1. MgZn5O6 (P-3m1, #164), +1% uniaxial deformation along [0001]: r2SCAN unit cell dimension a 3.004 Å, unit cell dimension c 14.88 Å, density 6.386 g cm⁻³, mean NN distance 2.128 Å, shortest O nearest-neighbour distance 2.106 Å, maximum first-shell bond length around oxygen 2.144 Å
2. Nb2PtSi2 (C2/m, #12): r2SCAN reflectance at a wavelength of 450 nm 49 %, reflectance at a wavelength of 550 nm 51 %, reflectance at a wavelength of 633 nm 52 %, reflectance at a wavelength of 650 nm 53 %
3. Mg3S2Se (Imm2, #44): HSE06 computed band gap 3.9 eV
4. Sr2MgPd3Sb4 (P-4m2, #115): HSE06 computed band gap in the presence of spin-orbit coupling 0.00 eV
5. SrMnPF (P4/nmm, #129), at T = 600 K: r2SCAN median mean free path of heat-carrying phonons 15 nm, median phonon group velocity (heat-carrying modes) 2.6 km s⁻¹, median relaxation time of heat-carrying phonons 5.1 ps
6. CaRh6GeAs3 (P-6m2, #187): r2SCAN volume-normalized absorption cross section of a small nanosphere in water (400–700 nm) 13 μm²/μm³, volume-normalized absorption cross section of a small nanosphere in water (700–1350 nm) 4.7 μm²/μm³
7. Ba3MnTi2O9 (P63mc, #186), at T = 600 K: r2SCAN+U 100 × F_cubic/F_harmonic at classical thermal displacements 20, percentage share of four-phonon interactions in the scattering of heat-conducting phonons 9, percentage of lattice thermal conductivity from wave-like tunnelling 28
8. BaNi3Zn2 (P6/mmm): r2SCAN abs(CQ) for Ni 9.36 MHz, highest nuclear quadrupole resonance frequency of nickel 4.71 MHz, Zn-site Vzz -7.18 ×10²¹ V/m², asymmetry parameter of the electric field gradient at Zn 0.00, abs(CQ) for Zn 21.2 MHz, highest nuclear quadrupole resonance frequency of zinc 6.36 MHz
9. NiSb2O6 (P42/mnm), start: r²SCAN: G₀W₀@r2SCAN exchange splitting of the conduction band minimum from G0W0 on top of r2SCAN 0.00 eV, spin splitting ΔE_VBM (G₀W₀/r²SCAN) 0.00 eV
10. C14H10BrF3O4 (P-1, #2): r2SCAN+rVV10 effective electron mass in the a direction 10 m₀
11. Sc3ZnS (Pm-3m): PBEsol computed band gap 0.0 eV
12. LaYZn2As2O2 (P4mm, #99), Mg on the La site: r2SCAN with HSE06 band edges E(0/1−) - E_VBM 0.01 eV, E_CBM - E(0/1−) 1.56 eV
13. Sr2AgCu2V3O12 (I41/a): r2SCAN+U G 32 GPa, modulus of elasticity 88 GPa
14. LaSb3O9 (Cmcm, #63): r2SCAN cell volume per atom 13 Å^3/atom; vs expt.: LaSb3O9 (P21/m): volume 13.25 Å³/atom (293 K, diffraction)
15. CoZr4N5 (I4/m): PBEsol+DMFT (remark: not the ground state) largest persistent d-electron local moment in the paramagnet 1.875 μ_B, largest instantaneous d-shell magnetic moment 1.967 μ_B
16. KRaAs (Pnma): r2SCAN+rVV10 average atomic basin volume of potassium from Bader analysis 25.4 Å³, average atomic basin volume of radium from Bader analysis 40.6 Å³, average atomic basin volume of arsenic from Bader analysis 58.7 Å³